## ErIr₄B₄ (P4₂/nmc)
DFT-PBE results
ρ_calc: 15.04 g cm⁻³
ΔE vs. competing phases: 43 meV/atom
DOS at the Fermi level: 0.40 per eV per atom

## LiFeS₂ (R3m)
DFT (r2SCAN) results
ρ_calc: 2.66 g cm⁻³
cohesive energy (E_coh): 3.86 eV/atom

## beta′-AuZn, under 20 GPa
DFT (r2SCAN) results
electron-phonon interaction constant lambda: 0.364
electron MFP at 300 K: 18.48 nm

## TcSi (P213)
PET-OMAD-S (machine-learned potential) results
Voigt–Reuss–Hill shear modulus: 101.3 GPa
Young's modulus E in the Hill approximation: 264.9 GPa
elastic constant C11: 333.5 GPa
elastic constant C12: 176.3 GPa
elastic constant C44: 120.1 GPa
ν_VRH: 0.307

## CeThN₂Te (P4/nmm)
DFT (r2SCAN) results
E_form: -1.93 eV/atom

## stishovite (SiO₂), [110] axis strained uniaxially by -1.2%
DFT-PBEsol results
strain averaged over the two transverse directions: 0.128 %

## moissanite-6H (SiC), initial structure: P63mc
DFT-PBEsol results
remark: doubtful: the k-mesh, or the interpolation on it, may be too coarse
average lattice thermal conductivity at 300 K: 363.0 W/(m K)
κ_L along the c axis at 300 K: 265.2 W/(m K)
directionally averaged lattice thermal conductivity at 300 K without isotope scattering: 408.8 W/(m K)
experimental value: thermal conductivity 4.9 W/(cm K) (6H, 300 K), thermal conductivity 273 W/(m K) (6H, single crystal, along c, 300 K, semi-insulating)

## orthorhombic CsReO₄
hybrid DFT (HSE06) results
theoretical band gap: 5.99 eV

## GaAl₂P₂As (I-4m2)
PBE+D3 results
lowest q = 0 optical phonon frequency ν_opt (minus sign if imaginary): 92.70 1/cm

## Fe4O5 (Cmcm)
r2SCAN+U results
maximum altermagnetic splitting ΔE_max: 0.00 eV
average altermagnetic spin splitting: 0.000 eV
energy by which the lowest altermagnetic ordering is favored over its best non-AM competitor: 0.1 meV per magnetic atom

## BaAuAs (P6₃/mmc)
revTPSS results
theoretical band gap: 0.00 eV

## K₆TaNbSe₁₆ (C2), -2% isotropic strain within the (001) plane
DFT-PBE results
mean atomic volume: 31.2 Å^3/atom

## SrCrO4 (I41/amd)
r2SCAN+rVV10 results
mean atomic volume: 15.2 Å^3/atom
experimental value: SrCrO4 (P21/c): volume 14.26 Å³/atom (diffraction)

## Fe₅Al₈ (I-43m)
DFT (r2SCAN) results
E_form: -0.21 eV/atom

## K₂Mg(CO₃)₂ (Cm)
DFT (r2SCAN) results
ρ_calc: 2.57 g cm⁻³
ΔE vs. competing phases: 67 meV/atom
cohesive energy (E_coh): 5.24 eV/atom
experimental value: K2Mg(CO3)2 (R-3m): density 2.671 g/cm³ (single crystal)

## LiGaAl (P63/mmc)
PET-OMAD-S (machine-learned potential) results
E_form: -0.18 eV/atom

## LaNi₂PtB (Imma)
DFT (r2SCAN) results
mean atomic volume: 15.7 Å^3/atom

## ZrO2 (P42/nmc)
GW (G0W0@PBE) results
theoretical smallest direct gap: 5.735 eV
experimental value: ZrO2 (tetragonal, P42/nmc): smallest direct gap 5.87 eV (film, nanostructure, 5 nm layers in Al2O3 nanolaminate, Al2O3 absorption subtracted, optical transmission and reflection)

## LaI₃ (Cmcm)
r2SCAN+rVV10 results
electron effective mass: 1.44 m_0

## BaMn₂BiSb (Cmcm)
DFT (r2SCAN) results
ρ_calc: 6.60 g cm⁻³
ΔE vs. competing phases: 2 meV/atom
cohesive energy (E_coh): 3.31 eV/atom

## 2H-ZnS
hybrid DFT (HSE06) results
theoretical band gap: 3.56 eV
experimental value: band gap 3.91 eV (2H, 2 K, gap at Gamma)

## NaAgBi2S4 (Cmc21)
r2SCAN+D3 results
magnetic moment per atom: 0.00 μB/atom

## CdSb₂Se (P6₃/mmc)
r2SCAN+rVV10 results
E_form: -0.20 eV/atom

## CsCr₂OS₂ (Pmma)
hybrid DFT (HSE06) results
HSE06 band gap: 0.82 eV

## Lu₄NH₄ (P-3m1), wavelength: 633, thickness: 10
PBE, for the best-conducting or the mean polarisation results
energy of the lowest-lying plasmon mode for the most conducting or the mean polarization: 15.56 eV

## B2 ScZn (Pm-3m)
PET-OMAD-S (machine-learned potential) results
mean atomic volume: 18.0 Å^3/atom
experimental value: volume 18.80 Å³/atom (diffraction)

## CsLu₂S₂I₃ (C2/m)
DFT-PBE results
ρ_calc: 5.13 g cm⁻³
ΔE vs. competing phases: 39 meV/atom
cohesive energy (E_coh): 4.07 eV/atom

## Au₂P₃ (C2/m)
DFT (r2SCAN) results
mean atomic volume: 19.2 Å^3/atom
experimental value: volume 18.77 Å³/atom (diffraction)

## TlSr₂NbO₆ (P2₁/c)
DFT (r2SCAN) results
ρ_calc: 6.75 g cm⁻³
ΔE vs. competing phases: 0 meV/atom
cohesive energy (E_coh): 5.52 eV/atom

## Se₆Br₂ (C2)
r2SCAN+rVV10 results
mean atomic volume: 28.5 Å^3/atom

## cubic Ag₃PO₄
DFT (r2SCAN) results
mean atomic volume: 13.6 Å^3/atom
experimental value: volume 13.68 Å³/atom (diffraction)

## MgMn₄S₈ (R-3m)
PBEsol+DMFT at 600 K with a fixed double counting, paramagnetic results
charge gap of the paramagnetic DMFT solution: 0.0 eV
largest DMFT instantaneous local moment m_inst along the spin quantisation axis: 4.38 μ_B
DMFT long-time local moment along one axis in the paramagnetic state, maximum over sites: 4.3 μ_B